Computed values

r2SCAN+rVV10 shifted to the HSE06 gap run on trigonal TlSrInCl6 (space group P-31c, #163) finished: zero-frequency electronic refractive index = 1.77, ε_∞ = 3.13, refractive index at 589 nm = 1.81, optical anisotropy Δn in the long-wavelength limit = 0.020, double refraction for 589 nm light = 0.021, Abbe no. = 29
PBEsol+DMFT run on cubic RuNiZnGa (space group F-43m, #216) finished: maximum dynamically screened moment of a d shell in the paramagnetic state = 0.079 Bohr magnetons, maximum instantaneous local moment of a d shell = 1.390 Bohr magnetons, quasiparticle mass enhancement factor m*/m_b = 1.270
r2SCAN+rVV10 with HSE06 band edges run on cubic SiGe(110) grown on cubic AlAs(110) finished: valence-band edge of SiGe above that of AlAs = 0.952 eV, conduction-band edge of SiGe above that of AlAs = -0.0200 eV
DFT-LDA run on tetragonal HfZrN2O (space group I4mm, #107), uniaxially strained by +0.5% along [110] finished: strain energy per atom = 0.292 meV per atom, applied uniaxial stress (σ > 0 for tension) = 1.198 GPa
r2SCAN+SOC run on orthorhombic LiYbBi (space group Pnma, #62) (remark: The undoped crystal's own electrons and holes change the coefficient by 10 μV/K or more up to 10²¹ per cm³ at 300 K, up to 10²¹ at 600 K and up to 10²¹ at 900 K, and the second set's often at heavier doping and lower temperature too. Those values, of which some even have their sign reversed, hang on the overlap, and on giving electrons and holes the same relaxation time. r2SCAN can close a real gap; The holes are so heavy that they may hop rather than move in bands, which the calculation assumes) finished: σ/τ (undoped, 300 K) = 32 ×10¹⁸ per Ω m s, σ/τ (undoped, 600 K) = 62 ×10¹⁸ per Ω m s, σ/τ (undoped, 900 K) = 86 ×10¹⁸ per Ω m s
r2SCAN+rVV10 run on monoclinic RhTaMoO7 (space group C2, #5) finished: formation energy per atom = -2.2 eV atom⁻¹
r2SCAN+U+rVV10 run on triclinic CuSn(NH3)2(OH)6 (space group P-1, #2) finished: magnetization M = 0.0 Bohr magnetons per atom
isotropic Eliashberg theory in r2SCAN run on LaAuTl2 (space group I4/mmm) finished: superconducting T_c within the isotropic approximation to Eliashberg theory = 2.2 K
r2SCAN meta-GGA run on hexagonal Ca2Cu2PAs (space group P-6m2, #187) finished: a-axis lattice constant = 4.091 Å, lattice parameter c = 7.927 Å, ρ = 4.525 g/cm3, mean NN distance = 2.596 Å
r2SCAN meta-GGA run on tetragonal DyPd2Si2 (1 0 3) (space group I4/mmm, #139), top layer Pd, then Si finished: half the trace of the surface stress tensor (tensile positive) = 1.1 N/m
r2SCAN+SOC run on SrPo (space group Fm-3m), (001) surface, 13.5 Å film finished: surface ionization potential (IP) = 3.9 eV
r2SCAN meta-GGA run on MoS2, Fe migration by the interstitial mechanism, bulk 2H, charge +1, unpaired electrons: 3 (remark: this method missed its lab check) finished: barrier height for (0 0 1) in-plane migration = 0.46 eV
r2SCAN+SOC run on rhombohedral RbPrS2 (space group R-3m, #166), conduction electrons finished: highest power factor normalised by the relaxation time at room temperature = 12 ×10¹⁰ W/(m K² s), highest power factor normalised by the relaxation time at 600 K = 33 ×10¹⁰ W/(m K² s), highest power factor normalised by the relaxation time at 900 K = 58 ×10¹⁰ W/(m K² s)
r2SCAN+rVV10 run on orthorhombic BaAgSn2S4 (space group Cmcm, #63) finished: real part ε_1 of the complex permittivity for 633 nm light = 11, Im(ε) at 633 nm = 3.9
r2SCAN meta-GGA run on monoclinic gallium tantalate (space group C2/m, #12) finished: computed E_g^dir = 4.98 eV, computed SOC-corrected band gap = 4.70 eV; vs measured: GaTaO4 (P2/c): band gap = 4.61 eV (powder, diffuse reflectance)
r2SCAN meta-GGA run on La5MgCu4 (space group P4/mmm) finished: La 5d projected DOS at the Fermi level (states/eV per La atom) = 1.13, La 4f projected DOS at the Fermi level (states/eV per La atom) = 0.12, Cu 3d projected DOS at the Fermi level (states/eV per Cu atom) = 0.13
r2SCAN meta-GGA run on hexagonal SrGaSbO (space group P6_3mc, #186), 600 K finished: median heat-carrier speed in the most thermally conductive direction = 1.6 km/s, median relaxation time τ of the heat carriers in the direction of maximum thermal conductivity = 7.2 ps
r2SCAN meta-GGA run on tetragonal Cs2MgH4 (space group I4/mmm, #139) finished: softest optical mode frequency at q = 0 (negative if unstable) = 61.44 1/cm, mean electronic dielectric constant ε_∞ = 3.377, orientationally averaged refractive index in the long-wavelength limit = 1.838, signed birefringence (n_ε − n_ω) = -0.057
GFN1-xTB (tight binding) run on trigonal GaAl2PAs2 (space group P3m1, #156), at 4 GPa finished: cell volume per atom = 21 Å³ per atom
r2SCAN+rVV10 run on C11H13N3O9Zn (space group P-1) finished: E_above_hull = 154 meV per atom, crystal binding energy relative to isolated atoms = 4.87 eV atom⁻¹, ρ = 1.89 g/cm3
r2SCAN+rVV10 run on monoclinic C7H4NO4Rh (space group P2_1/c, #14) finished: average net Bader charge per N atom = -0.78 e, average net Bader charge per H atom = 0.12 e, average net Bader charge per Rh atom = 0.79 e, average net Bader charge per C atom = 0.54 e, average net Bader charge per O atom = -1.06 e
r2SCAN+rVV10 run on orthorhombic rubidium calcium bromide (space group Pnma, #62) finished: hole effective mass along the c axis = 5.0 m_e, effective hole mass parallel to b = 5.1 m_e, hole effective mass along the a axis = 7.5 m_e
DFT-LDA run on CsC4N3 (space group P-1) finished: hole effective mass (harmonic mean over directions) = 3.507 m_e
r2SCAN meta-GGA run on hexagonal SmPtP (space group P-6m2, #187) finished: nearest-neighbour bond length d(Pt–P) = 2.39 Å, nearest-neighbour bond length d(Sm–Pt) = 3.12 Å
r2SCAN meta-GGA run on tetragonal Nb2Pt9Ag (space group P4/mmm, #123) finished: real part ε_1 of the complex permittivity for 633 nm light = 5.0, Im(ε) at 633 nm = 38
r2SCAN meta-GGA run on monoclinic MnIrZn4 (space group C2/m, #12), uniaxially strained by +1% along [100] finished: DOS within ~0.4 eV of E_F = 0.227 states/eV per atom, maximum spin magnetic moment on a single atom = 4.005 Bohr magnetons, strain energy per atom = 0.751 meV per atom, applied uniaxial stress (σ > 0 for tension) = 1.766 GPa
r2SCAN meta-GGA run on tetragonal AlC2P (space group I-42d, #122) finished: compression modulus = 212 GPa
HSE06+SOC run on triclinic Sr2MoO5 (space group P1, #1), hole carriers (remark: The holes are so heavy that they may hop rather than move in bands, which the calculation assumes) finished: Seebeck coefficient at 900 K and a carrier concentration of 1e+18 cm⁻³ = 855 μV K⁻¹, Seebeck coefficient at 900 K and a carrier concentration of 1e+19 cm⁻³ = 657 μV K⁻¹, Seebeck coefficient at 900 K and a carrier concentration of 1e+20 cm⁻³ = 458 μV K⁻¹, Seebeck coefficient at 900 K and a carrier concentration of 1e+21 cm⁻³ = 260 μV K⁻¹
r2SCAN meta-GGA run on Nb2VSi6 (space group C222) finished: cell volume per atom = 14 Å³ per atom
r2SCAN meta-GGA run on monoclinic Mn5Pd6Ge (space group C2/m, #12) finished: site-resolved magnetic moment (Ge) = -0.05 Bohr magnetons
r2SCAN meta-GGA run on BaNi2As4 (space group Fddd) finished: optical absorption per unit volume of a small spherical particle in water between 400 and 700 nm = 18 μm²/μm³, optical absorption per unit volume of a small spherical particle in water between 700 and 1350 nm = 6.7 μm²/μm³
r2SCAN shifted to the HSE06 gap run on monoclinic CsCaVO4 (space group P2_1/m, #11) finished: zero-frequency electronic refractive index = 1.78, ε_∞ = 3.17, refractive index at 589 nm = 1.81, optical anisotropy Δn in the long-wavelength limit = 0.076, double refraction for 589 nm light = 0.083, Abbe no. = 35